Fr₂NaCmCl₆ (space group Fm-3m, no. 225)
functional: DFT-HSE06
calculated band gap: 6.20 eV

ordered Cd₀.₅Zn₀.₅Se (space group R3m, no. 160), biaxially strained by -1% in the (0001) plane
functional: PBEsol+D3
calculated band gap: 0.55 eV
lab value: unstrained Cd0.5Zn0.5Se (alloy, F-43m): band gap 2.1 eV (experimental value quoted from Adachi's 2009 compilation)

Mn₃BaAs₃ (space group P6₃/m, no. 176)
functional: DFT-HSE06
calculated band gap: 0.00 eV

ordered Sr₀.₅Ca₀.₅O₂ (space group C2/m, no. 12)
functional: DFT-r2SCAN
calculated band gap: 3.58 eV